formula, symmetry, system, method, remark, volume per atom [A^3/atom], lab value
delafossite copper aluminum oxide, "R3̄m, no. 166", -, DFT-r2SCAN, -, 9.9, volume = 10.04 Å³/atom (diffraction)
C6H18Cl4P2W, P21/c, -, r2SCAN+rVV10, -, 11.5, "volume = 11.71 Å³/atom (100 K, diffraction)"
CrNa₃O₄, "I4̄2m, no. 121", -, DFT-PBEsol, -, 13.7, -
Nb₂O₇Ra₂, "Cmc2₁, no. 36", -, DFT-r2SCAN, -, 16.0, -
YCrB4, Pbam, -, DFT-r2SCAN, -, 9.8, volume = 9.87 Å³/atom (diffraction)
Al₃InSc₆, "P2₁/m, no. 11", -, DFT-r2SCAN, -, 21.0, -
AgSb₄Sn₅, "I4/mmm, no. 139", -, r2SCAN+rVV10, -, 27.5, -
copper niobium selenide, "I4̄2m, no. 121", -, DFT-HSE06, -, 22.2, -
CaHfO, "Pmmn, no. 59", -, DFT-r2SCAN, -, 16.8, -
BeMg₃S₄, "I4̄2m, no. 121", -, PET-OMat-S (machine-learned potential), -, 20.7, -
AlBr₆Ga, "Fm3̄m, no. 225", -, SevenNet-l3i5 (machine-learned potential), -, 34.8, -
VAl8, I4/mmm, -, DFT-HSE06, doubtful, 15.9, -
Al₂As₃In₂Sb, "Fmm2, no. 42", -, AM05, -, 27.4, -
NTa₃, "P6₃22, no. 182", -, DFT-r2SCAN, -, 14.7, -
CaMo₂O₄, "Pnma, no. 62", -, r2SCAN+U, -, 11.9, -
Ga2AlB2Sb5, R3m, -, DFT-r2SCAN, -, 24.6, -
Ir₂Ti, "Pnma, no. 62", -, optB88-vdW, -, 14.8, -
BrCeCu₆O₈, "Fm3̄m, no. 225", -, DFT-r2SCAN, -, 12.5, -
PdTiZr, "Amm2, no. 38", -, DFT-r2SCAN, -, 18.1, -
Ni₄Pt₄V₃, "Immm, no. 71", -, DFT-r2SCAN, -, 12.9, -
InAl2CNO, R-3m, -, DFT-r2SCAN, -, 11.6, -
Ba2AgAu3, Fmmm, -, DFT-r2SCAN, -, 28.6, -
F₈OV₂, "P2/c, no. 13", -, r2SCAN+U, -, 14.0, -
C₄H₈I₄Sn, "P4̄2₁c, no. 114", under 1.5 GPa pressure, HSE06+D3(BJ), -, 16.4, "C4H8I4Sn (P-421c) at ambient pressure: volume = 19.25 Å³/atom (298 K, diffraction)"